Formula & Space group & Case & Method & Result & experimental value \\
\hline
ordered Ta$_{0.6}$Nb$_{0.4}$ & I4/mmm & - & r2SCAN meta-GGA & plasma frequency 8.32 eV; square root of the mean-square Fermi velocity 6.08 ×10⁵ m/s; ρ$_0$ × λ 4.51 ×10⁻¹⁶ Ω m²; minimum plasma energy ħω_p 7.84 eV; Drude plasma energy (maximum over directions) 8.55 eV; ρ$_{0λ}$ along the best axis 4.25 ×10⁻¹⁶ Ω m² & - \\
Ta$_2$Nb$_7$ & C2/m & ε$_{biax}$ = +2% in the (100) plane & HSE12s & DOS within ~0.2 eV of E$_F$ 1.147 states/eV per atom; direction-averaged in-plane stress σ$_{ip}$ (positive for tension) 0.487 GPa & - \\
Sr$_2$IrIn$_8$(101) surface & P4/mmm & outermost layer In, subsurface In and Sr & r2SCAN meta-GGA & E$_{vac}$ − E$_F$ 3.54 eV & - \\
Co$_3$In$_2$O$_8$ & C2/m & - & PET-OMat-S (machine-learned potential) & atomic volume 10.7 A^3/atom & - \\
La$_3$Ni$_8$Al & R3m & - & r2SCAN meta-GGA & unscreened free-carrier plasma energy ħω_p 2.28 eV; lowest principal unscreened plasma frequency 1.72 eV; energy of the lowest-lying plasmon 13.10 eV; solar absorptance of an opaque sample 41 %; visible light transmittance of a 10 nm film 20 %; hyperbolic bandwidth 0.00 eV & - \\
Co$_3$PdMn$_4$ & Im$\bar{3}$m & - & DFT (PBEsol) & atomic volume 12.0 A^3/atom & - \\
2-MnP$_4$ & P$\bar{1}$ & point defect N$_{\mathrm{P}}$, 2i, frac. coords. 0.4 0.3 0.96, growth conditions minimizing the defect's E$_{form}$ & r2SCAN with HSE06 band edges & defect formation energy ΔH$_D$,q (q = 0, E$_F$ = E$_V$) 2.29 eV; defect formation energy ΔH$_D$,q (q = -1, E$_F$ = E$_V$) 3.50 eV; defect formation energy ΔH$_D$,q (q = -2, E$_F$ = E$_V$) 4.82 eV & - \\
CaTi3O(PO4)3 & P21/m & - & r2SCAN+U & elastic modulus c$_{44}$ 35.5 GPa; elastic modulus c$_{55}$ 33.4 GPa; elastic modulus c$_{66}$ 23.3 GPa; elastic modulus c$_{15}$ 2.8 GPa; elastic modulus c$_{25}$ -7.0 GPa; elastic modulus c$_{35}$ 14.8 GPa & - \\
Ga$_4$NP$_2$As & P3m1 & - & WC & DOS within ~0.2 eV of E$_F$ 0.066 states/eV per atom & - \\
TiCo5 & Cmmm & - & r2SCAN meta-GGA & volumetric mass density 8.31 g cm⁻³; crystal binding energy relative to isolated atoms 4.82 eV per atom; N(E$_F$) 0.64 per eV per atom & - \\
InTe & C2/m & - & r2SCAN+rVV10 & effective mass of electrons in the layer plane 0.17 m0; DOS effective mass m$_d$* of the conduction band 0.17 m0; effective density of states for electrons at T = 300 K 1.8e+18 cm⁻³; gap to the next-higher conduction band 0.17 eV; hole effective mass 0.51 m0; intralayer hole effective mass 0.77 m0 & InTe (tetragonal, I4/mcm): hole mass 0.26 m_e \\
MgAg6Zn5 & Immm & - & r2SCAN meta-GGA & Ag–Zn nearest-neighbor distance 2.70 Å; Mg–Ag nearest-neighbor distance 2.79 Å & - \\
LaNiZnSn$_2$ & P4/nmm & - & r2SCAN meta-GGA & absorption cross section per unit volume of a small sphere in water from 400 to 700 nm 14 μm²/μm³; absorption cross section per unit volume of a small sphere in water from 700 to 1350 nm 6.1 μm²/μm³ & - \\
Ca$_3$PtAu$_2$ & Cmmm & - & r2SCAN meta-GGA & elastic modulus c$_{11}$ 97.1 GPa; elastic modulus c$_{12}$ 41.2 GPa; elastic modulus c$_{13}$ 46.3 GPa; elastic modulus c$_{22}$ 97.3 GPa; elastic modulus c$_{23}$ 45.9 GPa; elastic modulus c$_{33}$ 88.5 GPa & - \\
Bi$_2$Se$_3$ & P2$_1$/m & - & r2SCAN meta-GGA & static relative permittivity 59.1 & Bi2Se3 (rhombohedral tetradymite, R-3m): static permittivity 113 (in the basal plane) \\
Sr$_2$AlGe$_3$ & Fmmm & - & r2SCAN meta-GGA & mean interband ε″ (800–2500 nm) 24 & - \\